3C-SiC, biaxially strained by +4.5% in the (110) plane; LDA; hole mass (harmonic mean over directions) 0.522 m_e; energy relative to the unstrained cell 69.27 meV/atom; mean in-plane stress, positive in tension 22.65 GPa; vs observed: unstrained SiC (3C, F-43m): hole mass 0.45 m_e
NiH [Fm-3m]; PBEsol; lattice constant a 3.671 Å; density 8.018 g/cm³; mean distance to the nearest neighbour 1.835 Å; vs observed: a = 3.74 Å (NaCl type)
Mg₄TlSbAs₂ [P4/mmm, No. 123]; r²SCAN; formation energy -0.49 eV/atom
PdAs₂ [C2/c, No. 15]; r2SCAN+rVV10; volume 19.6 Å³/atom; vs observed: PdAs2 (Pa-3): volume 17.87 Å³/atom (diffraction)
ScRh3 [Pm-3m]; r²SCAN; computed band gap 0.00 eV
RbAcO2 [P63/mmc]; HSE06; net magnetic moment 0.00 μB/atom
Rb₂NdScSe₄ [R3m, No. 160]; r2SCAN+rVV10 (remark: 4f moments left out); net magnetic moment 0.00 μB/atom
Ag2PdO2 [Immm], (010) surface, 11.4 Å film; PBE; surface energy 0.71 J/m2
TiWCuNi [F4̄3m, No. 216]; PBEsol; net magnetic moment 0.11 μB/atom
InTe, two-dimensional crystal; optB86b-vdW; ionization energy 5.62 eV
TaV₂Al₃B₃ [Cmcm, No. 63]; PBE; volume 11.6 Å³/atom
K₂PtAt₆ [I4/mmm, No. 139]; r2SCAN+rVV10; density 7.00 g/cm³; energy above competing phases 28 meV/atom